Calculated properties

| Crystal | Symmetry | Case | Method | Remark | Result | measured |
|---|---|---|---|---|---|---|
| rhombohedral Ta3Mo2C4 | R-3m | - | r2SCAN+rVV10 | - | formation energy -0.51 eV/atom | - |
| monoclinic Lu2ZrF10 | C2/m | - | r2SCAN | - | density 4.60 g/cm³; cohesive energy 5.94 eV/atom | - |
| L12 Pt3Sn | - | - | PBEsol | - | formation energy -0.40 eV/atom | formation enthalpy = -200 kJ/mol (at 298 K, by direct calorimetry) |
| Zr3In | I4/mmm | - | PBE | - | density 7.14 g/cm³; energy above competing phases 28 meV/atom; cohesive energy 5.45 eV/atom; states at Fermi level 0.98 per eV per atom | - |
| hexagonal KLaSe2 | P63/mmc | - | r2SCAN+rVV10 | - | density 4.36 g/cm³; energy above competing phases 10 meV/atom; cohesive energy 4.73 eV/atom | - |
| Na2BrCl | P4/mmm | - | PBE | - | electron effective mass 0.36 m_e | - |
| NaTl-type LiZn | - | - | r2SCAN | - | formation energy -0.21 eV/atom | - |
| cubic AlB3N4 | P-43m | - | PET-MAD-S 1.6 (machine-learned potential) | - | volume 7.0 Å³/atom | - |
| tetragonal V2TlS2 | I4/mmm | - | PBEsol | doubtful | density of states within about 0.2 eV of the Fermi level 0.189 states/eV per atom | - |
| normal spinel MgAl2O4 | - | -4.5% biaxial strain in the (001) plane | PBEsol | - | lowest optical phonon at the zone centre (negative if imaginary) 238.3 cm⁻¹; mean lattice thermal conductivity at 300 K 34.29 W/(m K); lattice thermal conductivity across the c axis at 300 K 35.51 W/(m K); lattice thermal conductivity along the c axis at 300 K 31.86 W/(m K); mean lattice thermal conductivity at 300 K with a single isotope of each element 34.70 W/(m K) | unstrained MgAl2O4 (Fd-3m): thermal conductivity = 15 W/(m K) (ceramic); unstrained MgAl2O4 (spinel, Fd-3m): thermal conductivity = 15.1 W/(m K) (ceramic), thermal conductivity = 0.15 W/(cm K) (single crystal, 298 K) |
| tetragonal Sc2Pd2In | P4/mbm | - | the RPA on formation and cohesion (on PBEsol's orbitals) | from fcc In | formation energy by the RPA -0.86 eV per atom | - |
| CsCl-type LiF | - | - | HSE06 | - | calculated least direct gap 10.92 eV | LiF (Fm-3m): band gap = 13.6 eV (direct, at zone centre) |
| hexagonal LaS | P63/mmc | - | r2SCAN | - | volume 26.3 Å³/atom | LaS (Fm-3m): volume = 25.08 Å³/atom (diffraction) |
| KTaS2 | R-3m | wavelength: 633, thickness: 10 | r2SCAN | - | chroma C* 25; share of sunlight that a flat surface absorbs 53 %; transmittance of daylight through a film 10 nm thick 83 %; width of the hyperbolic range of photon energy 1.43 eV; contrast of the reflectance between polarisations at 633 nm 38 points | - |
| CaCl2 | - | sheet, two layers, turned 180°, Cl over Cl | PET-OMAD-S+D3(BJ) (machine-learned potential) | - | binding energy of the two layers 0.157 J/m² | - |
| defect chalcopyrite HgAl2Se4 | I-4 | - | PBE | - | calculated least direct gap 1.43 eV | - |
| cubic Pa7As | Fm-3m | - | PET-OMat, Reuss's bound at 300 K, on a structure that the potential relaxed and DFT didn't | - | Reuss bulk modulus at 300 K by a learned potential 95.1 GPa | - |
| V2O5 | C2/m | - | r2SCAN+rVV10 | - | volume 13.3 Å³/atom | V2O5 (Pmmn): volume = 12.65 Å³/atom (diffraction) |
| iron pyrite (FeS2) | - | at 5 GPa | PBEsol | - | volume 12.3 Å³/atom | FeS2 (Pa-3) at ambient pressure: volume = 13.25 Å³/atom (295 K, diffraction) |
| trigonal PdNiSn2 | P-3m1 | - | PW91 | - | density of states within about 0.2 eV of the Fermi level 0.485 states/eV per atom; mean Fermi velocity 7.523 10⁵ m/s | - |
| TaSnS4 | P2/m | sheet, 2 layers | LDA | - | cleavage energy 0.22 J/m2 | - |
| alpha-GeTe | R3m | +2% biaxial strain in the (0001) plane | PBE0@PBE | - | calculated band gap 1.41 eV | unstrained GeTe (R3m): optical gap = 0.8 eV (crystalline, approximate absorption edge, probably Burstein-shifted above the true gap) |
| hexagonal DyCuGe | P63mc | - | PBE | - | volume 19.1 Å³/atom | - |
| Ba3SnO | Imma | - | r2SCAN+rVV10 | - | volume 32.1 Å³/atom | Ba3SnO (Pm-3m): volume = 32.34 Å³/atom (diffraction) |
| HS–Si–Si–OCH3 dimers | - | - | VASP (PBE, half hole) | - | O 1s shift -0.46 eV; Si 2p shift of the left atom 0.55 eV | - |
| rhombohedral Mn3O(CN2)2 | R-3m | - | r2SCAN | - | largest atomic moment 4.20 μB; magnetisation 0.00 T; lead of parallel spins over the best other order -121 meV per magnetic atom | - |
| monoclinic TlYO2(NO3)2 | P2/c | (010) slab | r2SCAN+rVV10 | - | surface semilocal ionisation energy 8.46 eV; surface semilocal electron affinity 6.49 eV | - |
| cubic Mg2PdZn | Fm-3m | wavelength: 633, thickness: 10 | PBEsol, from the optical spectrum | - | plasma energy of the free electrons 8.07 eV | - |
| cubic Ca2ScSbO6 | Fm-3m | - | HSE06 | - | calculated least direct gap 5.69 eV | - |
| zinc-blende ZnSe | F-43m | -2% uniaxial strain along [001] | PET-OMat-S (machine-learned potential) | - | volume 23.5 Å³/atom | unstrained ZnSe (F-43m): volume = 22.55 Å³/atom (diffraction) |
| tetragonal KTlCl4 | I41/a | - | r2SCAN+rVV10 | - | volume 29.5 Å³/atom | volume = 30.33 Å³/atom (diffraction) |
| tetragonal Pb2CoZnS4 | P4/mmm | at 3 GPa | HSEsol | - | largest spin moment on one atom 1.040 μB | - |